Task: estimate the r2SCAN+U result for UV3O10 (No. 2).
Answer: maximum sphere-projected spin moment 0.70 Bohr magnetons

Q: What does r2SCAN+rVV10 give for YZnInTe3 (No. 62)?
A: The electron density-of-states effective mass is 1.3 m0, the conduction-band effective DOS at 300 K is 3.8e+19 cm^-3, the gap to the next-higher conduction band is 0.00 eV, the m_h is 0.53 m0, the valence-band density-of-states effective mass is 0.84 m0 and the effective density of states for holes at T = 300 K is 1.9e+19 cm^-3.

Task: estimate the r²SCAN result for Ru9Zn7Sb8 (No. 225).
Answer: absorption cross section per unit volume of a small sphere in water from 400 to 700 nm 11 μm²/μm³ and absorption cross section per unit volume of a small sphere in water from 700 to 1350 nm 6.4 μm²/μm³

Q: What does r²SCAN give for MgPtZn2 (No. 139)?
A: The SC transition temperature (mu star = 0.10) is 0.00 K and the SC transition temperature (mu star = 0.16) is 0.00 K.

Task: estimate the PET-MAD-S 1.6 (machine-learned potential) result for Mg4CdSe5 (R3m).
Answer: volume per atom 26.9 Å³ per atom

Task: estimate the r²SCAN result for HfTiFe4 (No. 164).
Answer: number of electrons in occupied 5d states per Hf atom 3.2, occupied Hf 5d band center relative to the Fermi level -2.51 eV, number of electrons in occupied 3d states per Ti atom 2.9, occupied Ti 3d band center relative to the Fermi level -1.98 eV, number of electrons in occupied 3d states per Fe atom 6.8 and occupied Fe 3d band center relative to the Fermi level -2.62 eV

Q: What does r²SCAN give for YGe2 (No. 65)?
A: The bulk modulus B is 78 GPa.

Q: What does r2SCAN+U give for CrMoF6 (No. 148)?
A: The net magnetization is 0.00 μB per atom.

Task: estimate the r2SCAN + SOC result for electron carriers in Sr3TiO5 (No. 140).
Answer: (S²σ/τ)_max at T = 300 K 10 ×10¹⁰ W/(m K² s), (S²σ/τ)_max at T = 600 K 23 ×10¹⁰ W/(m K² s) and (S²σ/τ)_max at T = 900 K 29 ×10¹⁰ W/(m K² s)

Task: estimate the r2SCAN+rVV10 shifted to the HSE06 gap result for In2ZrI6 (No. 148).
Answer: refractive index extrapolated to infinite wavelength 2.58, ion-clamped dielectric constant 6.64, refractive index at 589 nm 4.19, double refraction at long wavelengths 0.308, birefringence at 589 nm 2.086 and direct-transition absorption onset at α = 1 × 10⁴ cm⁻¹ 2.05 eV

Task: estimate the r²SCAN result for ThP2O7 (Pa-3).
Answer: energy above hull (E_hull) 19 meV atom⁻¹, cohesive energy per atom 6.23 eV/atom, density 3.72 g cm⁻³ and spin-orbit-corrected formation energy per atom -2.967 eV/atom
When it is measured, the density is 4.06 g/cm³ (α, cubic, powder).

Task: estimate the r2SCAN + SOC result for hole-type charge carriers in Pb7SnTe8 (No. 225) (remark: The undoped crystal's own electrons and holes change the coefficient by 10 μV/K or more up to 10¹⁹ per cm³ at 300 K, up to 10¹⁹ at 600 K and up to 10²⁰ at 900 K, and the second set's often at heavier doping and lower temperature too. Those values, of which some even have their sign reversed, hang on the overlap, and on giving electrons and holes the same relaxation time. r2SCAN can close a real gap. HSE06 gives these bands no gap).
Answer: Seebeck coefficient at 600 K and a carrier concentration of 1e+18 cm⁻³ -34 uV/K, Seebeck coefficient at 600 K and a carrier concentration of 1e+19 cm⁻³ 85 uV/K, Seebeck coefficient at 600 K and a carrier concentration of 1e+20 cm⁻³ 209 uV/K and Seebeck coefficient at 600 K and a carrier concentration of 1e+21 cm⁻³ 76 uV/K

Task: estimate the r2SCAN+rVV10 result for Cu2(SeH)Se (C2/m).
Answer: ε″ (interband, 0.5 eV) 30, ε″ (interband, 0.75 eV) 23, ε″ (interband, 1 eV) 12, ε″ (interband, 1.25 eV) 7.0, ε″ (interband, 1.5 eV) 3.8 and ε″ (interband, 2 eV) 1.6

Task: estimate the r2SCAN + SOC result for CoPd3 (No. 123).
Answer: spin magnetization μ₀M 0.63 T
Experimentally, CoPd3 (alloy, Fm-3m) has a saturation moment per atom of 0.85 μB (magnetic induction).

Task: estimate the r²SCAN result for scheelite-type calcium tungstate (uniaxially strained by +1.5% along [001]).
Answer: lowest optical-branch frequency at the BZ center (negative for an imaginary mode) 81.72 cm-1

Q: What does HSE give for Ni on the Zn site in a-InGaZnO (atomic ratio In:Ga:Zn:O = 14.3:14.3:14.3:57.1) (arithmetic mean over sites) (remark: this method missed its lab check; a learned potential made the glass)?
A: The vertical (Franck–Condon) +1 → 0 transition level above the VBM is 2.17 eV, the vertical CTL (+1 → 0) depth from the CBM is 0.52 eV, the vertical (Franck–Condon) 0 → +1 transition level above the VBM is 0.05 eV and the vertical CTL (0 → +1) depth from the CBM is 2.66 eV.